DFT results

[r²SCAN] Ca3SnH2 in Cmcm: density = 3.04 g/cm³, cohesive energy = 3.11 eV/atom
[r²SCAN] BaMg2Sb2 in P-3m1: volume = 33 Å³ per atom [lab value: volume 31.92 Å³/atom (diffraction)]
[GGA-PBE] YNi8 in I4/mmm: density = 8.25 g/cm³, energy above competing phases = 185 meV/atom, cohesive energy = 4.73 eV/atom, states at Fermi level = 1.62 per eV per atom
[r²SCAN] ScNbNi2P16 in P312: share of sunlight that a flat surface absorbs = 46 %, plasmonic quality −ε1/ε2 at 633 nm = 0.00, reflectance at 633 nm = 46 %, transmittance of daylight through a film 10 nm thick = 28 %, contrast of the reflectance between polarisations at 633 nm = 2 points, ratio of the second-greatest to the greatest of the three principal plasma energies = 0.64
[r²SCAN] AgAsP3Br in P21: net magnetic moment = 0.0 μB per atom
[PBEsol+DMFT at 600 K] Ba2CrOsO6 in P63mc, double counting: following, kelvin: 600: magnetic ions' share of the states at the poorer edge of the gap by DMFT, taken as 0 if there is no gap or a wide band sets it = 0.0 %
[LDA] rhombohedral antimony: volume = 29 Å³ per atom [lab value: volume 30.14 Å³/atom (diffraction)]
[r²SCAN] SrMg3TiN4 in Cm: calculated band gap = 2.7 eV
[LDA] RbLiO in P4/nmm: volume = 14 Å³ per atom [lab value: RbLiO (Pnma): volume 17.11 Å³/atom (diffraction)]
[HSE] RbYTe2 in P63/mmc: calculated band gap = 2.0 eV
[r²SCAN] Bi2O2Se (bismuth oxyselenide) in I4/mmm: electronic permittivity = 10.95 [lab value: electronic permittivity 13.3 (single crystal, in the basal plane, infrared reflectivity fit)]
[r²SCAN+rVV10] Ba2InSbO6 in Fm-3m: density = 7.15 g/cm³, energy above competing phases = -90 meV/atom, cohesive energy = 5.19 eV/atom [lab value: Ba2InSbO6 (tetragonal): density 7.33 g/cm³]